crystal, symmetry, system, theory, remark, result, observed
TmOs3B2, P6/mmm, -, PBE, -, formation enthalpy -0.33 eV/atom, -
Cs3WO4F, I4/mcm, -, r²SCAN, -, atomic volume 23.4 Å3/atom, -
YCuS2, P21/c, -, an optimally tuned hybrid (PBE-based), -, tuned amount of Fock exchange in the short range 29.0 %; Wannier spread Ω of the orbital used for tuning 2.30 Å², -
TaIr4Cu5, P4/mmm, -, PBE, -, crystal density 15.53 g/cm^3; energy relative to competing phases 50 meV per atom; cohesive energy of the solid 5.73 eV/atom; total DOS at the Fermi energy 0.55 per eV per atom, -
VF3, R-3c, "bands: r2scan, kelvin: 600", "r²SCAN+DMFT on the frontier bands at 600 K, paramagnetic", -, PM-phase bandgap E_g with the frontier bands treated in DMFT 4.2 eV; paramagnetic-state persistent on-site moment (one Cartesian component) from dynamical mean-field theory on the frontier bands 2 μB; instantaneous local magnetic moment along one axis from DMFT on the frontier bands 2 μB, -
Li, Im-3m, -, PBEsol, -, DOS near E_F (about ±0.2 eV) 0.480 states/eV per atom; average Fermi velocity 8.381 10⁵ m/s; polarization-averaged intraband plasma energy 6.715 eV; directionally averaged resistivity–mean free path product 9.429 10⁻¹⁶ Ω m², plasma energy 6.4 eV (Drude fit to optical data)
"AlN: AlN with 2 C and 1 H added, structure e828e7", -, -, PBEsol, -, relative energy (starting structure = 0) -4.98 eV, -
ZrTi3C4, Pm-3m, -, MS2, doubtful: it includes the strain energy of another functional's geometry, formation enthalpy -0.82 eV/atom, -
Li4ZnP2, R3m, "temperature: 300, carriers: holes, doping: 19", AMSET in r²SCAN, -, AMSET thermopower at room temperature for 10¹⁹ cm⁻³ hole doping 292 μV K⁻¹, -
BeZnSeTe, P3m1, -, mBJ, -, m_e* 0.23 m_0, -
rutile-type MnF2, -, "neutral Mn-site vacancy (V_Mn), 24-atom cell", revPBE, "doubtful: the moment doesn't fit the electron count, so bands are partly filled on this k-mesh", total magnetization of the cell 3.905 μB; highest spin moment of any atom 4.430 μB, -
Ni2BeSi, Fm-3m, -, r²SCAN, -, "ρ_ph(300 K) along the best-conducting direction (r2SCAN) 7.90 micro-ohm cm; resistivity ratio of the least conductive to the most conductive direction at the r2SCAN level 1; r2SCAN electron-phonon resistivity at 77 K in the Ziman approximation 1.02 micro-ohm cm; phonon-limited temperature coefficient of resistivity α (r2SCAN, 300 K) 0.386 % per K; τ_Drude (300 K, r2SCAN) 10.6 fs; ħω_p (r²SCAN) 7.64 eV", -
LiTc2B2, P4/mbm, -, r²SCAN, -, crystal density 7.67 g/cm^3; energy relative to competing phases -76 meV per atom; cohesive energy of the solid 5.70 eV/atom; total DOS at the Fermi energy 0.42 per eV per atom, -
Rb5Sb4, C2/m, -, r²SCAN+rVV10, -, crystal density 3.91 g/cm^3; energy relative to competing phases -4 meV per atom; cohesive energy of the solid 2.27 eV/atom; total DOS at the Fermi energy 0.24 per eV per atom, -
Na3PdH5, P4/mbm, -, r²SCAN, -, crystal density 2.74 g/cm^3; energy relative to competing phases 19 meV per atom; cohesive energy of the solid 2.40 eV/atom, -
RbMnCl3, Pnma, -, a study of an altermagnet's splitting in HSE06 (with r²SCAN+U+rVV10's k-mesh correction), -, average altermagnetic spin splitting (HSE06) 0.004 eV, -